Simulation summary

compound	space group	method	result	expt.
Ga4Pd2Zr3	C2/m, no. 12	r2SCAN	volume 17.4 Å³ per atom	-
BCuS2	P2_1, no. 4	HSE06	theoretical least direct gap 2.00 eV; theoretical band gap with spin-orbit coupling 1.96 eV	BCuS2 (I-42d): band gap 3.61 eV (powder, UV-Vis diffuse reflectance)